Calculated properties

Compound  Symmetry  observed  Method  Remark  Result
V2Te  P4/nmm  -  DFT (r2SCAN)  -  Neel temperature 178 K; magnetic transition temperature from mean-field theory (MFT) 280 K; Curie-Weiss temperature θCW -308 K; magnon band width 302 meV
LiTlMnI4  I-4  -  r2SCAN+U+rVV10  -  Neel temperature 2.1 K; magnetic transition temperature from mean-field theory (MFT) 3.4 K; Curie-Weiss temperature θCW -7.6 K; magnon band width 0.56 meV; maximum spin-wave velocity 0.37 km s⁻¹; smallest spin wave velocity 0.17 km s⁻¹
MnMoF6  P-1  -  r2SCAN+U  -  Neel temperature 37 K; magnetic transition temperature from mean-field theory (MFT) 58 K; Curie-Weiss temperature θCW -23 K; magnon band width 16 meV; maximum spin-wave velocity 2.8 km s⁻¹; smallest spin wave velocity 1.3 km s⁻¹
NiAs2O6  P-31m  Néel temperature 30 K  r2SCAN+U  -  Neel temperature 19 K; magnetic transition temperature from mean-field theory (MFT) 25 K; Curie-Weiss temperature θCW -25 K; magnon band width 6.9 meV; maximum spin-wave velocity 4.4 km s⁻¹; smallest spin wave velocity 3.2 km s⁻¹
Sr2ZrVO6  P-1  -  r2SCAN+U  -  Neel temperature 24 K; magnetic transition temperature from mean-field theory (MFT) 38 K; Curie-Weiss temperature θCW -30 K; magnon band width 22 meV; maximum spin-wave velocity 12 km s⁻¹; smallest spin wave velocity 2.4 km s⁻¹
vanadium(III) oxide  P21/c  V2O3 (Cr2O3 type, R-3c): Néel temperature 170 K; V2O3 (R-3c): Curie-Weiss temperature -600 K (fit above the metal-insulator transition)  r2SCAN+U  -  Neel temperature 125 K; magnetic transition temperature from mean-field theory (MFT) 191 K; Curie-Weiss temperature θCW 153 K; magnon band width 89 meV; maximum spin-wave velocity 3.8 km s⁻¹; smallest spin wave velocity 2.9 km s⁻¹
NaCrTi2O6  C2/c  -  r2SCAN+U  -  Neel temperature 21 K; magnetic transition temperature from mean-field theory (MFT) 32 K; Curie-Weiss temperature θCW 6.9 K; magnon band width 8.7 meV; maximum spin-wave velocity 1.6 km s⁻¹; smallest spin wave velocity 1.2 km s⁻¹
gadolinium tantalate  I41/a  GdTaO4 (C2/c): Curie-Weiss temperature -2.77 K (fitted from 50 to 300 K, by magnetic susceptibility, on a polycrystal)  DFT (r2SCAN)  -  Neel temperature 2.2 K; magnetic transition temperature from mean-field theory (MFT) 3.3 K; Curie-Weiss temperature θCW -3.2 K; magnon band width 0.25 meV; maximum spin-wave velocity 0.098 km s⁻¹; smallest spin wave velocity 0.08 km s⁻¹
Ca3Mn2Ge3O12  I41/a  Néel temperature 13 K  r2SCAN+U  -  Neel temperature 19 K; magnetic transition temperature from mean-field theory (MFT) 29 K; Curie-Weiss temperature θCW 13 K; magnon band width 6.3 meV; maximum spin-wave velocity 0.95 km s⁻¹
NaCrSnSe4  Pm  -  r2SCAN+rVV10  -  Neel temperature 70 K; magnetic transition temperature from mean-field theory (MFT) 169 K; Curie-Weiss temperature θCW 9.9 K; magnon band width 48 meV; maximum spin-wave velocity 13 km s⁻¹
Ti2Si2O7  C2/m  -  r2SCAN+U  -  Neel temperature 21 K; magnetic transition temperature from mean-field theory (MFT) 43 K; Curie-Weiss temperature θCW -43 K; magnon band width 23 meV; maximum spin-wave velocity 8.5 km s⁻¹; smallest spin wave velocity 1.9 km s⁻¹
BaV2O5  Pmmn  -  r2SCAN+U  -  Neel temperature 41 K; magnetic transition temperature from mean-field theory (MFT) 105 K; Curie-Weiss temperature θCW 18 K; magnon band width 78 meV; maximum spin-wave velocity 14 km s⁻¹
YBi2NiO6  R3  -  r2SCAN+U  -  Neel temperature 50 K; magnetic transition temperature from mean-field theory (MFT) 101 K; Curie-Weiss temperature θCW 101 K; magnon band width 26 meV
Nb4FeCo  I422  -  DFT (r2SCAN)  The state that began with all its spins parallel has moments of quite other sizes, and lies 21 meV per spin above this order in r2SCAN, which is far less than in the model. So its spins don't follow the model, and none of these values can be relied on  Neel temperature 479 K; magnetic transition temperature from mean-field theory (MFT) 628 K; magnon band width 515 meV; maximum spin-wave velocity 100 km s⁻¹; smallest spin wave velocity 71 km s⁻¹
Rb2TcI2Cl4  I4/mmm  -  r2SCAN+rVV10  -  Neel temperature 41 K; magnetic transition temperature from mean-field theory (MFT) 55 K; Curie-Weiss temperature θCW -69 K; magnon band width 11 meV; maximum spin-wave velocity 8.2 km s⁻¹; smallest spin wave velocity 5.4 km s⁻¹
KNa3RuO5  C2/m  -  DFT (r2SCAN)  -  Neel temperature 36 K; magnetic transition temperature from mean-field theory (MFT) 55 K; Curie-Weiss temperature θCW -61 K; magnon band width 16 meV; maximum spin-wave velocity 10 km s⁻¹; smallest spin wave velocity 2.4 km s⁻¹